Calculated properties

PET-MAD-S 1.6 (machine-learned potential) gives hexagonal BaAgP [#187] a volume per atom of 26 Å³ per atom. Experiment gives BaAgP (P63/mmc) a volume of 25.76 Å³/atom (diffraction).
r²SCAN predicts that LiSc2Ir [Fm-3m] has a volume per atom of 17 Å³ per atom.
r²SCAN predicts that LiCuO [I4/mmm] has a volume per atom of 11 Å³ per atom. As measured, it has a volume of 11.50 Å³/atom (diffraction).
GGA-PBEsol predicts that orthorhombic In5AlP5Sb [#25] (+1% uniaxial strain along [100]) has a volume per atom of 26 Å³ per atom.
r2SCAN+rVV10 predicts that Ce5Sb4As [I4/mmm] has a volume per atom of 32 Å³ per atom.
LDA predicts that tetragonal Ti2PdNi3Al2 [#115] has a volume per atom of 13 Å³ per atom.
r2SCAN+rVV10 gives tetragonal KMnAs [#129] a volume per atom of 24 Å³ per atom.
r2SCAN+rVV10 predicts that cubic Cs2KTlCl6 [#225] has a volume per atom of 33 Å³ per atom.
r2SCAN-L predicts that NaSbSe2 [R3m] has a volume per atom of 26 Å³ per atom.
GGA-PBEsol predicts that monoclinic Cu2MgTiSTe3 [#8] has a volume per atom of 25 Å³ per atom.
HSE predicts that orthorhombic La3Pd4Cd4 [#71] has a volume per atom of 23 Å³ per atom.
r²SCAN gives tetragonal LiZnSc4Ni2 [#123] a volume per atom of 17 Å³ per atom.
HSE06+D3(BJ) gives orthorhombic Hf4N4AtBr3 [#42] a volume per atom of 22 Å³ per atom.
r²SCAN gives monoclinic Ba4Ca2In4NOF25 [#6] a volume per atom of 14 Å³ per atom.
r²SCAN predicts that CoBe12 [I4/mmm] has a volume per atom of 8 Å³ per atom.
r²SCAN predicts that tetragonal VCoAl5 [#123] has a volume per atom of 15 Å³ per atom.
GGA-PBEsol gives tetragonal AlInN2 [#115] (+1% uniaxial strain along [100]) a volume per atom of 13 Å³ per atom.
r²SCAN gives cubic Ce3Pd3Bi4 [#220] a volume per atom of 26 Å³ per atom.
r²SCAN predicts that orthorhombic BaTa3GaN [#63] has a volume per atom of 21 Å³ per atom.
r2SCAN+D3(BJ) gives trigonal SrV2PdS8 [#147] a volume per atom of 21 Å³ per atom.
r²SCAN gives rhombohedral BaPtF [#166] a volume per atom of 23 Å³ per atom.
GGA-PBEsol gives PrAuSi [P63mc] a volume per atom of 21 Å³ per atom.
HSE predicts that rhombohedral BaMgZn2 [#160] has a volume per atom of 28 Å³ per atom.
r2SCAN+rVV10 gives L12 PdCu3 [#221] a volume per atom of 12 Å³ per atom. Experiment gives it a volume of 12.56 Å³/atom (diffraction).
GGA-PBEsol predicts that tetragonal HfGeTe [#129] has a volume per atom of 21 Å³ per atom. Measurements on it find a volume of 21.22 Å³/atom (diffraction).
r²SCAN gives trigonal CrNi3Sb4 [#164] a volume per atom of 18 Å³ per atom.
r²SCAN predicts that monoclinic TiFe6Al5 [#12] has a volume per atom of 12 Å³ per atom.
HSE gives Ta2NbSiC4 [P3m1] a volume per atom of 13 Å³ per atom.
r²SCAN gives orthorhombic Ba6AgAu5 [#71] a volume per atom of 32 Å³ per atom.
r2SCAN+D3(BJ) gives V3Cu2 [I4/mmm] (at 6 GPa) a volume per atom of 12 Å³ per atom.
GFN1-xTB (tight binding) gives NbMoS4 [R3m] (remark: doubtful: it relaxed to a cell whose proportions differ from the given one's by over 8%) a volume per atom of 17 Å³ per atom.
r²SCAN predicts that 6H-perovskite Ba3NiIr2O9 has a volume per atom of 14 Å³ per atom.